Computed values

DFT (r2SCAN) gives Li5YO4 (P2/m) an electron effective mass along the b axis of 0.48 mₑ, an effective electron mass at 4° to the [10−1] direction of 1.8 mₑ and an effective electron mass at 6° to the [101] direction of 3.5 mₑ.
DFT (r2SCAN) predicts that MoPdP2 (P63/mmc) has a CIE L* of 76, a redness (a*) of -1, a CIE 1976 b* coordinate of 3 and a C* value in CIELAB color space of 4.
DFT (r2SCAN) predicts that Rb3Rh2O4 (Cmcm) has a convex hull distance ΔE_hull of 0.0 meV per atom, an E_coh per atom of 3.91 eV per atom and a ρ of 5.17 g/cm³.
MACE-MPA-0 (machine-learned potential) predicts that Y2ZnIn (Fm-3m) has a formation energy from the elements of -0.44 eV per atom.
r2SCAN+rVV10 predicts that C12H14N6Ni (P-1) has a mean atomic volume of 9.7 A^3/atom. When C12H14N6Ni (P-1) is measured, the volume is 10.25 Å³/atom (293 K, diffraction).
DFT (r2SCAN) gives Sc3Ni8Al (R3m) a CIE L* of 80, a redness (a*) of 3, a CIE 1976 b* coordinate of 3 and a C* value in CIELAB color space of 4.
DFT (r2SCAN) gives Sc5In2 (R-3m) an unscreened Drude plasma energy of 1.98 eV, a lowest of the three principal unscreened plasma energies of 1.62 eV, a lowest plasmon frequency of 12.75 eV, a plasmonic quality factor −ε1/ε2 at 633 nm of 0.01, a solar-weighted absorptance of an optically thick sample of 46 % and a daylight transmission at 10 nm thickness of 28 %.
r2SCAN+rVV10 predicts that CoTiN2 (P3m1) has an average DOS within approximately ±0.2 eV of the Fermi level of 0.455 states/eV per atom and an average electron speed at the Fermi level of 3.003 10⁵ m/s.
DFT (r2SCAN) predicts that Ni3Ir2Zn (P-1) has a net magnetization of 0.41 T and a spin polarization P at the Fermi energy of -27 %.
DFT (r2SCAN) predicts that YPt4Al (Cmmm) has a mean atomic volume of 17.5 A^3/atom.
r2SCAN+U gives Na2InPuBr8 (P2/m) a calculated E_gap of 2.00 eV.
r2SCAN+U predicts that BaYMn2O5 (P4/nmm) has a reflectivity for light of wavelength 450 nm of 13 %, a reflectivity for light of wavelength 550 nm of 12 %, a reflectivity for light of wavelength 633 nm of 10 % and a reflectivity for light of wavelength 650 nm of 10 %.
DFT (PBEsol) predicts that Mg3Zn3S2Te3Se (Cm) has a G_VRH of 17.57 GPa, an E_Hill of 47.20 GPa, a maximum phonon frequency at Γ (simulation cell) of 326.8 cm-1, a ΔH_mix relative to Mg3Zn3S2Te4 (Cm) and Mg3Zn3S2Se4 (Cm) of 15.54 meV per atom, a Poisson's ratio (Voigt–Reuss–Hill average) of 0.343 and a polycrystalline longitudinal elastic wave velocity vl of 4.168 km/s.
DFT (r2SCAN) gives SrNiPd2In4 (R-3m) a D(EF) of 0.37 per eV per atom.
phonons alone in r2SCAN, at 300 K predicts that Ti4Al2CO (P-3m1) (spin-orbit: if heavy) has a phonon-limited electrical resistivity at 300 K of 37.02 micro-ohm cm and a conduction-electron mean free path at 300 K calculated with r2SCAN plus any correction for spin-orbit interaction of 7.9 nm.
optPBE-vdW gives NiGe2 (Fm-3m) (remark: doubtful) an average DOS within approximately ±0.4 eV of the Fermi level of 0.389 states/eV per atom.